Compound & Space group & Case & Theory & Remark & Result & experiment \\
\hline
TaNiIr$_2$ & P4/mmm & - & r2SCAN & - & electronic density of states at the Fermi level N(E$_F$) 0.34 per eV per atom & - \\
SrNi$_2$O$_4$ & P2$_1$/m & at 600 kelvin & r2SCAN+U & - & cubic-to-harmonic force ratio in percent at classical thermal displacements 21; 100 × τ$_{4ph}$⁻¹/τ$_{total}$⁻¹ for heat-carrying modes 8; 100 × κ$_C$/(κ$_P$ + κ$_C$) 23 & - \\
Hf$_2$Co$_3$Si & P6$_3$/mmc & - & r2SCAN & - & Im ε$_{inter}$ at ħω = 0.5 eV 56; Im ε$_{inter}$ at ħω = 0.75 eV 51; Im ε$_{inter}$ at ħω = 1 eV 49; Im ε$_{inter}$ at ħω = 1.25 eV 35; Im ε$_{inter}$ at ħω = 1.5 eV 35; Im ε$_{inter}$ at ħω = 2 eV 25 & - \\
Co$_8$Al$_7$ & P4/m & - & r2SCAN & - & heat of formation -0.48 eV per atom & - \\
BaSc$_2$O(BO$_3$)$_2$ & R32 & - & HSE06 & - & calculated smallest direct band-gap energy E$_g$,dir 5.71 eV; calculated E$_g$ (with SOC) 5.71 eV & - \\
La2MgNiO6 & R-3 & - & r2SCAN+U & - & single-crystal elastic constant C15 22.8 GPa & - \\
Cu6AgIn & P-6m2 & - & r2SCAN & - & modulus of rigidity 37.0 GPa; elastic modulus (E) 102 GPa; Poisson's ratio 0.37; ρ 9.37 g/cm3; modulus of hydrostatic compression 132 GPa; universal anisotropic index 0.51 & - \\
BaCaAg4 & P6/mmm & spin-orbit: if heavy & r2SCAN & - & α²F-weighted log-average phonon energy from r2SCAN, including any correction for SOC 7.1 meV; r2SCAN λ⟨ω²⟩ with spin-orbit correction where applied 21 meV² & - \\
La2CoPt3Si4 & P-4m2 & - & r2SCAN & - & modulus of rigidity 68.4 GPa; elastic modulus (E) 177 GPa; Poisson's ratio 0.29; ρ 9.61 g/cm3; modulus of hydrostatic compression 143 GPa; universal anisotropic index 0.32 & - \\
hexagonal Yb$_3$Si$_5$(10-10)/hexagonal CdS(10-10) Schottky contact & - & - & r2SCAN+rVV10 with HSE06 band edges & this method failed a lab check: a barrier's change between two metals on one substrate & n-type Schottky barrier 0.909 eV; p-type Schottky barrier 1.28 eV & - \\
TiFeCo$_3$Au & R3m & - & r2SCAN+rVV10 & doubtful & magnetization M 1.11 μB per atom & - \\
Ni$_2$Ge$_2$STe$_3$ & R3m & keeping the Pb$_2$Ge$_2$STe$_3$ lattice & r2SCAN & - & lowest optical phonon frequency at Γ (imaginary shown as negative) -80.22 cm^-1 & - \\
Ti3PtN & Pm-3m & on the lattice of Cr3PtN & LDA (VWN) & - & average DOS within approximately ±0.2 eV of the Fermi level 0.742 states/eV per atom & - \\
Zr$_2$Co & I4/mcm & - & v2-sregTM & - & calculated electronic band gap 0.00 eV & band gap = 0 eV (a metal, no gap) \\
Ca$_3$Pd$_4$Bi$_2$ & C2/m & - & r2SCAN & - & width of the photon-energy range with hyperbolic dispersion 0.32 eV; mean imaginary dielectric constant ε₂ due to interband transitions at wavelengths of 800 to 2500 nm 25 & - \\
Rb$_2$PbPuSe$_4$ & P2/m & - & r2SCAN+rVV10 & - & effective mass of holes at 5° to the a-axis 0.52 m₀; effective mass of holes in the b direction 1.5 m₀; m$_h$* (5° from c*) 3.9 m₀ & - \\